Computed values

Crystal & Space group & System & Theory & Volume [Å³/atom] & experiment \\
\hline
orthorhombic Zr$_{3}$Al & Pmmn, orthorhombic & - & r2SCAN & 21.2 & Zr3Al (Pm-3m): volume = 21.18 Å³/atom (diffraction) \\
SbNO & I212121 & - & PBEsol & 19.9 & - \\
orthorhombic Mg$_{3}$Cu$_{4}$P$_{4}$ & Immm, orthorhombic & - & r2SCAN & 14.6 & - \\
triclinic InPSe3S & No. 1 & - & r2SCAN+rVV10 & 26.8 & - \\
orthorhombic Re$_{2}$O$_{5}$(SO$_{4}$)$_{2}$ & Pbcm, orthorhombic & - & r2SCAN+rVV10 & 12.5 & volume = 12.70 Å³/atom (153 K, diffraction) \\
tetragonal Sr$_{2}$Ca$_{2}$In$_{2}$N & I4$_{1}$/amd, tetragonal & - & r2SCAN & 27.5 & - \\
monoclinic MgAgInSn & Cm, monoclinic & - & r2SCAN & 24.1 & - \\
Ca3Zr4As3 & Cmcm & - & r2SCAN & 23.5 & - \\
chalcopyrite LiInTe2 & I-42d & +2.4% biaxial strain in the (110) plane & PBEsol+D3(BJ) & 31.5 & - \\
Ce3As2N2 & C2/m & - & r2SCAN & 20.9 & - \\
rhombohedral La$_{2}$NiSn & R3m, rhombohedral & - & PET-OMat-S (machine-learned potential) & 26.6 & - \\
monoclinic C$_{7}$H$_{6}$F$_{2}$ & P2$_{1}$/c, monoclinic & - & r2SCAN+rVV10 & 9.4 & - \\
tetragonal ScInAl$_{2}$N$_{4}$ & P$\bar{4}$m2, tetragonal & under 5 GPa & HSE06 & 12.2 & - \\
cubic Fr$_{2}$ReBr$_{6}$ & Fm$\bar{3}$m, cubic & - & r2SCAN+rVV10 & 34.7 & - \\
In2S3 & R-3c & - & r2SCAN+rVV10 & 22.1 & volume = 21.83 Å³/atom (diffraction) \\
trigonal (SOF$_{3}$)(BF$_{4}$) & P3m1, trigonal & - & rev-vdW-DF2 & 18.9 & - \\